First-principles data

r2SCAN gives hexagonal ScAuAl (P-62m, no. 189) a shear modulus of 34.4 GPa, a Young's modulus of 94.0 GPa, a Poisson ratio of 0.37, a density of 8.07 g/cm³, a hydrostatic bulk modulus of 115 GPa and a universal anisotropy index of 19. r2SCAN gives hexagonal YF3 (P63/m, no. 176) a shear modulus of 38.0 GPa, a Young's modulus of 97.8 GPa, a Poisson ratio of 0.29, a density of 4.54 g/cm³, a hydrostatic bulk modulus of 73.6 GPa and a universal anisotropy index of 1.0. As measured, YF3 (Pnma) has a density of 5.069 g/cm³. r2SCAN predicts that orthorhombic La3CuAu3 (Imm2, no. 44) has a shear modulus of 13.4 GPa, a Young's modulus of 37.7 GPa, a Poisson ratio of 0.41, a density of 9.84 g/cm³, a hydrostatic bulk modulus of 68.1 GPa and a universal anisotropy index of 1.0. r2SCAN+rVV10 gives TlInP2Se6 (P-1) a shear modulus of 12.7 GPa, a Young's modulus of 32.0 GPa, a Poisson ratio of 0.26, a density of 5.33 g/cm³, a hydrostatic bulk modulus of 20.4 GPa and a universal anisotropy index of 1.8. r2SCAN predicts that ZrRhSb (F-43m) has a shear modulus of 69.1 GPa, a Young's modulus of 180 GPa, a Poisson ratio of 0.30, a density of 8.41 g/cm³, a hydrostatic bulk modulus of 149 GPa and a universal anisotropy index of 0.01. r2SCAN gives tetragonal Sr4MnAs4 (P42/nmc, no. 137) a shear modulus of 24 GPa and a Young's modulus of 61 GPa. r2SCAN predicts that hexagonal LiMg6 (P63/m, no. 176) has a shear modulus of 26 GPa and a Young's modulus of 63 GPa. r2SCAN gives tetragonal La2MgPt3Ga4 (P-4m2, no. 115) a shear modulus of 32.2 GPa, a Young's modulus of 87.9 GPa, a Poisson ratio of 0.36, a density of 9.64 g/cm³, a hydrostatic bulk modulus of 108 GPa and a universal anisotropy index of 0.62. r2SCAN+rVV10 predicts that rhombohedral BiSb3Te6 (R-3m, no. 166) has a shear modulus of 19.7 GPa, a Young's modulus of 48.6 GPa, a Poisson ratio of 0.23, a density of 6.66 g/cm³, a hydrostatic bulk modulus of 28.2 GPa and a universal anisotropy index of 1.7. In the lab, BiSb3Te6 (alloy, R-3m) shows a Poisson's ratio of 0.28 (ultrasonic pulse-echo) and a bulk modulus of 39 GPa (ultrasonic pulse-echo). In the lab, Bi0.5Sb1.5Te3 (alloy, R-3m) shows a shear modulus of 21.1 GPa (initial sample before powdering, 4 mass% excess Te, ultrasonic) and a Young's modulus of 44 GPa (polycrystal, zone melted, normal to growth direction, PEM). r2SCAN predicts that tetragonal FePt12Zn3 (P4/mmm, no. 123) has a shear modulus of 80.4 GPa, a Young's modulus of 217 GPa, a Poisson ratio of 0.35, a density of 18.3 g/cm³, a hydrostatic bulk modulus of 238 GPa and a universal anisotropy index of 0.46. r2SCAN gives monoclinic Sc3ZrRu (C2/m, no. 12) a shear modulus of 40.8 GPa, a Young's modulus of 104 GPa, a Poisson ratio of 0.28, a density of 5.05 g/cm³, a hydrostatic bulk modulus of 76.0 GPa and a universal anisotropy index of 0.46. r2SCAN gives orthorhombic ZrVMo (Imma, no. 74) a shear modulus of 44.9 GPa, a Young's modulus of 123 GPa, a Poisson ratio of 0.38, a density of 7.59 g/cm³, a hydrostatic bulk modulus of 165 GPa and a universal anisotropy index of 0.16. r2SCAN+rVV10 gives triclinic C22H24N2O8 (P-1, no. 2) a shear modulus of 6.6 GPa, a Young's modulus of 17.3 GPa, a Poisson ratio of 0.32, a density of 1.48 g/cm³, a hydrostatic bulk modulus of 12.1 GPa and a universal anisotropy index of 17. r2SCAN+rVV10 gives Ag3TeSe4 (Cmmm) a shear modulus of 22 GPa and a Young's modulus of 60 GPa. r2SCAN predicts that cubic Ag2CrO4 (Fd-3m, no. 227) has a shear modulus of 15.0 GPa, a Young's modulus of 42.7 GPa, a Poisson ratio of 0.43, a density of 6.06 g/cm³, a hydrostatic bulk modulus of 95.0 GPa and a universal anisotropy index of 0.08. As measured, Ag2CrO4 (Pnma) has a density of 5.6 g/cm³ and a bulk modulus of 52 GPa (powder, 295 K, X-ray diffraction in a diamond-anvil cell to 3.5 GPa). r2SCAN+U predicts that monoclinic BiCrO3 has a shear modulus of 83.3 GPa, a Young's modulus of 208 GPa, a Poisson ratio of 0.25, a density of 8.62 g/cm³, a hydrostatic bulk modulus of 138 GPa and a universal anisotropy index of 0.12. In the lab, BiCrO3 (C2/c) shows a density of 8.715 g/cm³ (perovskite, from unit-cell volume).